| crystal | symmetry | case | functional | remark | result | lab value |
|---|---|---|---|---|---|---|
| zinc-blende CdTe | - | - | HSEsol | - | calculated direct band gap 1.51 eV | band gap 1.5 eV (zinc blende) |
| monoclinic CuAs3O8 | C2/m, monoclinic | - | HSE06 | - | calculated direct band gap 1.12 eV; calculated band gap with SOC 0.96 eV; calculated spin-orbit-corrected direct band-gap energy 1.11 eV | - |
| monoclinic Eu(NO3)3 | P21/c, monoclinic | - | HSE06 | - | calculated direct band gap 2.84 eV | - |
| triclinic C18H16BrNO2 | P-1, triclinic | - | HSE06 | - | calculated direct band gap 3.73 eV; calculated band gap with SOC 3.73 eV | - |
| cubic Po3TeO8 | Ia-3, cubic | - | HSE06 | - | calculated direct band gap 1.87 eV; calculated band gap with SOC 1.19 eV; crystal density 8.17 g cm⁻³; ΔE vs. competing phases 99 meV atom⁻¹ | - |
| tetragonal AgCu2SbS4 | I-42m, tetragonal | - | HSE06 | - | calculated direct band gap 0.71 eV; calculated band gap with SOC 0.71 eV | - |
| trigonal Cs4BaP6O18 | P31c, trigonal | - | HSE06 | - | calculated direct band gap 6.99 eV; calculated band gap with SOC 6.98 eV | - |
| tetragonal LiOsWO6 | P42nm, tetragonal | - | HSE06 | - | calculated direct band gap 2.07 eV | - |
| tetragonal CsInCl3 | I4/m, tetragonal | cell and ions relaxed in r2SCAN+rVV10 | HISS | - | calculated direct band gap 2.95 eV | optical gap 2.9 eV (charge-ordered distorted double perovskite, 300 K, optical absorbance in diamond anvil cell) |
| monoclinic BaCuBr5 | C2/c, monoclinic | - | r2SCAN+rVV10 | - | calculated direct band gap 0.59 eV | - |
| K2Cr3O10 | P21/c | - | r2SCAN | - | calculated direct band gap 2.27 eV | - |
| monoclinic Rb2TeO3 | C2/m, monoclinic | - | HSE06 | - | calculated direct band gap 4.92 eV | - |
| monoclinic NbF5 | C2/m, monoclinic | - | optB88-vdW | - | calculated direct band gap 4.92 eV | - |
| monoclinic SrFe2O4 | P21, monoclinic | - | HSE06 | - | calculated direct band gap 4.62 eV; calculated band gap with SOC 4.59 eV | - |
| monoclinic Rb2PuBr4 | C2/m, monoclinic | - | HSE06 | - | calculated direct band gap 0.96 eV | - |
| AgNbO3 | Pbcm | on the r2SCAN structure | evGW0 | - | calculated direct band gap 3.75 eV | band gap 2.8 eV (polycrystal, UV-vis absorption) |
| tetragonal Rb2PtBr2Cl4 | I4/mmm, tetragonal | - | HSE06 | - | calculated direct band gap 2.66 eV; calculated band gap with SOC 2.43 eV; calculated spin-orbit-corrected direct band-gap energy 2.48 eV | - |
| K3Ta2AsSe11 | Cc | - | r2SCAN, corrected for spin-orbit coupling | - | calculated direct band gap 1.51 eV | - |
| Rb2NaPuCl6 | P21/c | - | r2SCAN+U | - | calculated direct band gap 2.06 eV; calculated band gap with SOC 1.82 eV | - |
| rhombohedral Sr2Hf7O16 | R-3, rhombohedral | - | HSE06 | - | calculated direct band gap 6.34 eV; calculated band gap with SOC 6.14 eV | - |
| monoclinic K5WO6 | C2/m, monoclinic | - | HSE06 | - | calculated direct band gap 0.74 eV | - |
| orthorhombic Pb4Zr2Sb2O13 | Imm2, orthorhombic | - | HSE06 | - | calculated direct band gap 3.39 eV; calculated band gap with SOC 2.39 eV; calculated spin-orbit-corrected direct band-gap energy 3.26 eV | - |
| TlPb2MnCl8 | P2/m | - | HSE06 | - | calculated direct band gap 0.89 eV; calculated band gap with SOC 0.57 eV | - |
| rhombohedral Rb4Sr3UO8 | R-3m, rhombohedral | - | r2SCAN | - | calculated direct band gap 1.17 eV; calculated band gap with SOC 1.07 eV | - |
| triclinic FeSn2F6 | P-1, triclinic | - | HSE06 | - | calculated direct band gap 3.86 eV; calculated band gap with SOC 3.82 eV | - |
| hexagonal Cs3OBr | P63/mmc, hexagonal | - | HSE06 | - | calculated direct band gap 2.88 eV | - |
| C12H13BrO2 | C2 | - | HSE06 | - | calculated direct band gap 5.07 eV; calculated band gap with SOC 5.05 eV | - |
| Cu2O(SeO4) | C2/c | - | HSE06 | - | calculated direct band gap 3.24 eV | - |
| vacancy-ordered double perovskite Cs2TeBr6 | - | - | HSE06 | - | calculated direct band gap 2.81 eV; calculated band gap with SOC 2.42 eV; calculated spin-orbit-corrected direct band-gap energy 2.69 eV | optical gap 2.68 eV (powder, UV-visible absorption) |
| orthorhombic ErScS3 | Pnma, orthorhombic | - | HSE06 | 4f levels left out | calculated direct band gap 2.96 eV | - |
| monoclinic Sr4N2BrCl | P2/m, monoclinic | - | HSE06 | - | calculated direct band gap 2.90 eV; calculated band gap with SOC 2.89 eV | - |
| orthorhombic ZnGeN2 | Pna21, orthorhombic | - | HSE06 | - | calculated direct band gap 3.21 eV | band gap 3.3 eV (orthorhombic, direct) |